Calculations on CuHgInMgS4 [I-4] with HSE06 yield a volume per atom of 22.9 Å³/atom. With r2SCAN, we obtain for CuPt2Zn6 [C2/m] a ΔEf of -0.37 eV atom⁻¹. With PBE0, we obtain for Al on Y's site next to Al on Y's site in cubic Y2O3 [Ia-3] a trap level Et − Ev (0/+1) of 1.60 eV and a trap level Et − Ev (-1/0) of 5.58 eV. Calculations on P63/mmc Al5C3N(0001) on I-42d AgInS2(101) with r2SCAN+rVV10 yield a work of separation W_sep of 0.614 J m⁻², a shortest nearest-neighbour distance across the interface of 2.26 Å and an interface dipole barrier of -0.920 eV. With r2SCAN, we obtain for CuGa2Ir2MgTi2 [P-4m2] a shear modulus of elasticity of 50.6 GPa, a Young's modulus of elasticity of 138 GPa, a Poisson's ratio (μ) of 0.37, a calculated density of 10.2 g/cc, an inverse volume compressibility of 175 GPa and an elastic anisotropy (universal index) of 4.3. With r2SCAN, we obtain for GaMgO4Sc [Imma] (absolute temperature 600 K) a phonon thermal conductivity of 13 W m⁻¹ K⁻¹, an isotopically pure κph of 13 W m⁻¹ K⁻¹, a lattice thermal conductivity at a crystallite size of 100 nm of 7.4 W m⁻¹ K⁻¹, a lattice thermal diffusivity αL of 3.6 mm²/s, a ρc_v of 3.51 MJ/(m³ K) and a heat-capacity-weighted anharmonic linewidth (% of frequency) of 2.5. With HSE06, we obtain for a random alloy of HfxTi1−xS3 (x = 0.733) [P21/m] a calculated band gap including spin-orbit coupling of 1.68 eV, a calculated Eg^dir of 1.72 eV and a calculated bowing parameter b of the energy gap of 0.33 eV. With r2SCAN+rVV10, we obtain for Cl4SnSr [I-4m2] an electron effective mass for density of states calculations of 1.4 mₑ, an effective density of states for electrons at T = 300 K of 4.2e+19 cm^-3, a ΔE to next CB of 0.00 eV, a hole effective mass mp* of 0.33 mₑ, a hole DOS effective mass of 1.1 mₑ and a valence band effective density of states Nv at 300 K of 3.1e+19 cm^-3. Calculations on Co13Pt3 [P-6m2] with r2SCAN with spin–orbit coupling yield a magnetization due to electron spin of 1.60 T. Calculations on AlCrO3 [R-3] (absolute temperature 600 K) with r2SCAN+U yield a median mean free path (MFP) of heat-conducting phonons of 26 nm, a median group velocity of heat-carrying phonons of 5.2 km s⁻¹ and a median τ of heat-carrying phonons of 4.5 ps. Calculations on Pt2SeTe [P4/mmm] with MACE-MPA-0 (machine-learned potential) yield a volume per atom of 20.6 Å³/atom. With r2SCAN+rVV10, we obtain for ScSb3Te6 [P21/m] a shear modulus of elasticity of 10 GPa and a Young's modulus of elasticity of 26 GPa. Calculations on C26H26S2 [P-1] (4 GPa) with r2SCAN+D3(BJ) (remark: without LO-TO splitting) yield a top zone-centre optical mode of 3258 cm^-1. With r2SCAN+U, we obtain for La2MgMnO8Sr2 [P4/mmm] a calculated Eg^dir of 0.53 eV. Calculations on BiAs3 [Pmm2] with r2SCAN+rVV10 yield a per-atom electron population of the occupied Bi(6s) states of 1.9, a DOS-weighted average of E − EF over occupied Bi 6s states of -10.96 eV, a per-atom electron population of the occupied Bi(6p) states of 2.7, a DOS-weighted average of E − EF over occupied Bi 6p states of -3.83 eV, a per-atom electron population of the occupied As(4s) states of 1.8 and a DOS-weighted average of E − EF over occupied As 4s states of -10.81 eV. With diffusion Monte Carlo on cohesion (with LDA's fixed nodes, against r2SCAN), we obtain for antifluorite dirubidium oxide a DMC correction to the cohesive energy of 0.05 eV atom⁻¹. Calculations on BaSb [C2/m] with PET-OMAD-S (machine-learned potential) yield a Voigt–Reuss–Hill shear modulus of 14.78 GPa, a Hill-averaged Young's modulus of 37.99 GPa, a polycrystalline Poisson's ratio ν (Hill average) of 0.285, a longitudinal sound speed in the polycrystalline material of 2.959 km s⁻¹, a polycrystalline shear wave velocity of 1.622 km s⁻¹ and a Debye temperature derived from elastic moduli of 159.7 K. Calculations on BiSc6Sn2Te3 [C2/m] with r2SCAN+rVV10 yield an electric field gradient Vzz at Sn of -0.68 ×10²¹ V/m², a η of the EFG at Sn of 0.27, an electric field gradient Vzz at Bi of 0.98 ×10²¹ V/m², a η of the EFG at Bi of 0.87, an absolute value of the nuclear quadrupole coupling constant of bismuth of 9.98 MHz and a highest nuclear quadrupole resonance frequency of bismuth of 1.56 MHz. With r2SCAN, we obtain for V_{Co}^0 in Co3Ga2La [P6/mmm] (Wyck. 6l, x/a = 0.18, y/b = 0.36, z/c = 0, Co-rich chemical potential limit) an unrelaxed defect formation energy of 0.46 eV and a Δμ_tot of 0.2 μ_B. Calculations on Ga3La2Pd4Sn [P-4m2] with r2SCAN yield a bulk modulus of 105 GPa. With GW (G0W0@r2SCAN), we obtain for Li2Se3Sn [Cc] a calculated energy band gap of 2.83 eV. Calculations on cadmium(II) oxide [P63mc] with HSE06 yield a calculated width of the largest electronic gap close to EF of 1.062 eV and a calculated occupied-unoccupied gap of 1.062 eV. Measurements on CdO (Fm-3m) find a band gap of 0.84 eV (100 K, thermoreflectance). Calculations on CdCl8Co2K [P-1] with r2SCAN+U+rVV10 shifted to the HSE06 gap yield an index of refraction at 589 nm along a principal axis tilted 49° from b of 1.50, a principal index of refraction at λ = 589 nm with vibration direction 44° from c of 1.65 and a RI at 589 nm (vibration direction 10° from a) of 1.76. With r2SCAN, we obtain for Al3CaNi2 [P6/mmm] a CIE L* of 76, an a* of 5, a b* value of 4 and a colour coordinate C* (CIELAB) of 6. Calculations on Ge2La3Pd4Si2 [Immm] with r2SCAN yield a CIE L* of 68, an a* of 6, a b* value of -1 and a colour coordinate C* (CIELAB) of 6. With PET-OMAD-S (machine-learned potential), we obtain for Pd5Al [Pmmn] a bulk modulus of 182 GPa. Calculations on IrNaO6Sr2 [P21/c] with r2SCAN shifted to the HSE06 gap yield a calculated absorption edge offset above Eg of 0.07 eV, a threshold energy for direct absorption of 10 per micrometer of 1.28 eV and a photovoltaic efficiency limit of a 0.5 μm film from direct optical transitions of 30.5 %. Calculations on B2CaGeO6 [R-3] with HSE06 yield a cell length a of 4.703 Å and a cell parameter along the c axis of 15.71 Å. With r2SCAN+rVV10, we obtain for Al2Br8Sr [P2/c] a per-atom electron population of the occupied Al(3p) states of 1.6, a per-atom electron population of the occupied Br(4p) states of 5.5 and a band center ε_4p − E_VBM of occupied Br states of -1.41 eV. With r2SCAN, we obtain for CaCu4In(100) surface [F-43m] (outermost layer half a plane of Ca, subsurface 2 Cu) an out-of-plane displacement of outer calcium atoms (positive away from the slab centre) of -0.02 Å. Calculations on Mn2O7Zn3 [Cmc21] with r2SCAN+U shifted to the HSE06 gap yield an index of refraction for a-polarized light (589 nm) of 2.78, a nb(589 nm) of 2.85 and a refractive index at 589 nm for light polarized along c of 2.88. Calculations on CuGe3La2Rh2(001) surface [Amm2] (outermost layer half a plane of La, subsurface Ge and 2 Rh) with r2SCAN yield a vacuum work function of 2.45 eV.